r2SCAN+rVV10 predicts that galenobismutite (Bi2PbS4) has an average volume per atom of 25 Å³ per atom. Experimentally, it has a volume of 24.86 Å³/atom (diffraction).
N12 gives triclinic CoZn3Te4O12 (space group P-1) an average volume per atom of 12 Å³ per atom.
r2SCAN+rVV10 gives trigonal sodium magnesium scandium bromide NaMgScBr6 (space group P-31c) an average volume per atom of 28 Å³ per atom.
r2SCAN predicts that monoclinic intermetallic V4Pd5Pt3 (space group C2) has an average volume per atom of 14 Å³ per atom.
WC predicts that InAl3Sb2As2 (space group R3m) has an average volume per atom of 28 Å³ per atom.
HSE06 predicts that Cd4HgSe5 (space group R3m) (at 2 GPa) has an average volume per atom of 28 Å³ per atom.
r2SCAN gives monoclinic potassium rubidium silver oxide KRb2Ag3O6 (space group C2/m) (C2/m order with 67% unlike pairs) an average volume per atom of 17 Å³ per atom.
r2SCAN predicts that Mg3Au (space group P63cm) has an average volume per atom of 20 Å³ per atom. Measurements on Mg3Au (P-3c1) find a volume of 19.73 Å³/atom (diffraction).
HSE06 gives rhombohedral chromium aluminum hydride CrAlH6 (space group R-3) an average volume per atom of 8 Å³ per atom.
r2SCAN predicts that orthorhombic intermetallic Ca8Pd3Ag2 (space group Cmmm) has an average volume per atom of 28 Å³ per atom.
r2SCAN gives hexagonal scandium nitride Sc7N (space group P63/mmc) an average volume per atom of 21 Å³ per atom.
r2SCAN gives monoclinic ZrO2 (space group P21/c) an average volume per atom of 12 Å³ per atom. Experiment gives ZrO2 (P21/c) a volume of 11.74 Å³/atom (diffraction).